Simulation summary

Within r2SCAN+rVV10, BiAlBr$_6$ (#2) is found to have a theoretical density of 4.57 g/cm³, a decomposition energy (negative if stable) of 1 meV per atom and an atomisation energy per atom of 2.93 eV per atom.
LiMnFe4O8 (C2/m) was studied in r2SCAN+U, where its theoretical density equals 4.73 g/cm³ and its decomposition energy (negative if stable) equals 5 meV per atom.
Within r2SCAN meta-GGA, Ti$_2$P (#189) is found to have a theoretical density of 4.77 g/cm³, a decomposition energy (negative if stable) of 13 meV per atom, an atomisation energy per atom of 5.40 eV per atom and a DOS at E$_F$ of 0.90 per eV per atom. When Ti2P (phase not stated) is measured, the density is 4.67 g/cm³ (X-ray).
K$_2$Ti$_2$Sn$_2$O$_7$ (#164) was studied in r2SCAN+rVV10, where its theoretical density equals 3.76 g/cm³, its decomposition energy (negative if stable) equals 9 meV per atom and its atomisation energy per atom equals 5.46 eV per atom.
EuAgP (#194) was studied in DFT (PBE), where its theoretical density equals 7.23 g/cm³, its decomposition energy (negative if stable) equals 11 meV per atom, its atomisation energy per atom equals 3.44 eV per atom and its DOS at E$_F$ equals 0.29 per eV per atom.
TbMg$_8$ (#164) (non-spin-polarized) was studied in DFT (PBE), where its theoretical density equals 2.71 g/cm³ and its DOS at E$_F$ equals 0.60 per eV per atom.
Within r2SCAN meta-GGA, Na$_2$ZnGe (#63) is found to have a theoretical density of 3.35 g/cm³, a decomposition energy (negative if stable) of -47 meV per atom and a DOS at E$_F$ of 0.06 per eV per atom.
RbCuMnF$_6$ (#115) was studied in r2SCAN+U, where its theoretical density equals 4.18 g/cm³, its decomposition energy (negative if stable) equals 63 meV per atom and its DOS at E$_F$ equals 0.13 per eV per atom.
Within r2SCAN meta-GGA, potassium pyrovanadate (#12) is found to have a theoretical density of 2.73 g/cm³, a decomposition energy (negative if stable) of -9 meV per atom and an atomisation energy per atom of 4.98 eV per atom.
Within r2SCAN+rVV10, ZnBeO$_2$ (#33) is found to have a theoretical density of 4.94 g/cm³, a decomposition energy (negative if stable) of 23 meV per atom and an atomisation energy per atom of 5.14 eV per atom.
Within r2SCAN meta-GGA, NaCrF$_4$ (#14) is found to have a theoretical density of 3.37 g/cm³, a decomposition energy (negative if stable) of 2 meV per atom and an atomisation energy per atom of 4.45 eV per atom.
Pb$_2$SnIF$_5$ (#8) was studied in r2SCAN meta-GGA, where its theoretical density equals 6.92 g/cm³, its decomposition energy (negative if stable) equals -7 meV per atom and its atomisation energy per atom equals 3.84 eV per atom.
Heusler ZrNi$_2$Ga was studied in DFT (PBEsol), where its theoretical density equals 8.419 g/cm³, its ⟨d$_{NN}$⟩ equals 2.612 angstrom, its lattice constant a equals 6.033 angstrom and its Zr-site bond length averaged over the 8 nearest neighbours equals 2.612 angstrom. As measured, it has a = 6.098 Å (cubic L2_1 Heusler, powder X-ray diffraction).
AuCu3-type YIn$_3$ (#221) ((001)-plane biaxial strain: -4.5%) was studied in DFT (PBEsol), where its theoretical density equals 7.979 g/cm³, its ⟨d$_{NN}$⟩ equals 3.083 angstrom, its shortest In–X distance (X in the first shell) equals 3.083 angstrom, its maximum first-shell bond length around indium equals 3.222 angstrom and its (001) out-of-plane strain equals 3.919 %.
NH$_4$VCl$_3$ (#63) was studied in r2SCAN+rVV10, where its theoretical density equals 2.36 g/cm³, its decomposition energy (negative if stable) equals -4 meV per atom and its atomisation energy per atom equals 3.62 eV per atom.
Within r2SCAN meta-GGA, MgNi$_4$ZnP$_2$ (#6) is found to have a theoretical density of 6.34 g/cm³, an atomisation energy per atom of 3.95 eV per atom and a DOS at E$_F$ of 0.42 per eV per atom.
Hf$_5$Ru$_{11}$B$_4$ (#83) was studied in r2SCAN meta-GGA, where its theoretical density equals 12.48 g/cm³, its atomisation energy per atom equals 6.92 eV per atom and its DOS at E$_F$ equals 0.42 per eV per atom.
defect pyrochlore sodium tantalate was studied in r2SCAN+rVV10, where its theoretical density equals 5.99 g/cm³, its decomposition energy (negative if stable) equals 125 meV per atom and its atomisation energy per atom equals 6.41 eV per atom. Experimentally, NaTaO3 (perovskite type, Pnma) has a density of 7.119 g/cm³ (X-ray cell volume).
lithium molybdate (#15) was studied in r2SCAN meta-GGA, where its theoretical density equals 4.13 g/cm³, its decomposition energy (negative if stable) equals 54 meV per atom and its atomisation energy per atom equals 5.15 eV per atom. As measured, Li2MoO4 (R-3) has a density of 3.03 g/cm³ (single crystal).
Ba$_3$Ti$_2$Tc$_2$O$_{11}$ (#10) was studied in r2SCAN+U, where its theoretical density equals 6.45 g/cm³ and its decomposition energy (negative if stable) equals 42 meV per atom.
Within r2SCAN meta-GGA, Li$_2$MgFeH$_6$ (#164) is found to have a theoretical density of 1.77 g/cm³, a decomposition energy (negative if stable) of 58 meV per atom and an atomisation energy per atom of 2.66 eV per atom.
Within r2SCAN+rVV10, K$_6$Ti$_2$S$_9$ (#3) is found to have a theoretical density of 2.29 g/cm³, a decomposition energy (negative if stable) of 49 meV per atom and an atomisation energy per atom of 3.90 eV per atom.
monoclinic CoTaO4 (C2/m) was studied in r2SCAN+U, where its theoretical density equals 7.16 g/cm³.
CsAg$_2$F$_5$ (#15) was studied in r2SCAN meta-GGA, where its theoretical density equals 4.97 g/cm³ and its atomisation energy per atom equals 3.12 eV per atom.
KMo2ReTe3 (P21/m) was studied in r2SCAN+rVV10, where its theoretical density equals 7.31 g/cm³, its decomposition energy (negative if stable) equals 67 meV per atom, its atomisation energy per atom equals 4.51 eV per atom and its DOS at E$_F$ equals 0.33 per eV per atom.
Within r2SCAN meta-GGA, Zr$_7$H$_8$ (#166) is found to have a theoretical density of 5.86 g/cm³, an atomisation energy per atom of 4.37 eV per atom and a DOS at E$_F$ of 0.465 per eV per atom.
CaMg$_4$CdN$_4$ (#164) was studied in r2SCAN+rVV10, where its theoretical density equals 3.98 g/cm³, its decomposition energy (negative if stable) equals 115 meV per atom and its atomisation energy per atom equals 3.73 eV per atom.
SrZnB$_2$O$_5$ (#5) was studied in r2SCAN meta-GGA, where its theoretical density equals 3.97 g/cm³, its decomposition energy (negative if stable) equals 23 meV per atom and its atomisation energy per atom equals 5.93 eV per atom.
Zr$_3$Rh$_5$ (#63) was studied in r2SCAN meta-GGA, where its theoretical density equals 9.95 g/cm³, its decomposition energy (negative if stable) equals -31 meV per atom, its atomisation energy per atom equals 6.40 eV per atom and its DOS at E$_F$ equals 0.36 per eV per atom.
Ag$_3$GeO$_4$ (#218) was studied in r2SCAN meta-GGA, where its theoretical density equals 6.98 g/cm³, its decomposition energy (negative if stable) equals 21 meV per atom, its atomisation energy per atom equals 3.74 eV per atom and its DOS at E$_F$ equals 0.34 per eV per atom.
MoIrBe (#62) was studied in r2SCAN meta-GGA, where its theoretical density equals 13.07 g/cm³, its atomisation energy per atom equals 5.86 eV per atom and its DOS at E$_F$ equals 0.33 per eV per atom.
ZnHf(BO$_3$)$_2$ (#148) was studied in r2SCAN+rVV10, where its theoretical density equals 6.16 g/cm³, its decomposition energy (negative if stable) equals 40 meV per atom and its atomisation energy per atom equals 6.61 eV per atom.